Simulation summary

Crystal; Space group; System; Method; Result; experiment
FeSi; Pm-3m; -; LDA; cell volume per atom 9.9 Å3/atom; -
Hg2PbS4Zn; Pmm2, No. 25; -; PBE0; cell volume per atom 26.2 Å3/atom; -
Br2ClCuLi2; Cmc21, No. 36; -; r2SCAN; "mean Li Bader volume 3.8 Å³; mean Cu Bader volume 15.8 Å³; mean Br Bader volume 40.8 Å³; mean Cl Bader volume 31.4 Å³"; -
O4RuSi; Cmmm, No. 65; -; BEEF-vdW; θ_D from elastic constants 744.1 K; -
C14H16N14Zn; C2/m, No. 12; -; r2SCAN+rVV10; "1s orbital population per H atom (occupied states) 0.7; centre of gravity of the occupied H 1s states with respect to the top of the valence band -6.96 eV"; -
HfO5Y2; C2/c, No. 15; -; r2SCAN; cell volume per atom 14.1 Å3/atom; -
Li10Zn4O9; P42/nmc; +1% biaxial strain in the (001) plane; DD-RSH-CAM; theoretical energy gap 6.09 eV; -
Au5BiMg; P4/mmm, No. 123; -; r2SCAN; formation energy from the elements -0.18 eV per atom; -
Li2NiO8Sn3; R-3m, No. 166; -; r2SCAN+U; "mean Li Bader volume 3.5 Å³; mean Ni Bader volume 8.9 Å³; mean Sn Bader volume 10.0 Å³; mean O Bader volume 15.0 Å³"; -
Sr2YNbO6; Fm-3m; -; HSE06; theoretical energy gap 4.53 eV; Sr2YNbO6 (P21/c): band gap 3.9 eV (powder, diffuse reflectance)
LuBiO4; I41/amd; -; HSE06+D3; theoretical energy gap 2.49 eV; -
C8H18Si2; P21/c, No. 14; -; r2SCAN+rVV10; "E_hull 106 meV atom⁻¹; cohesive energy E_c 4.20 eV per atom; crystallographic density D_x 1.02 g/cm³"; -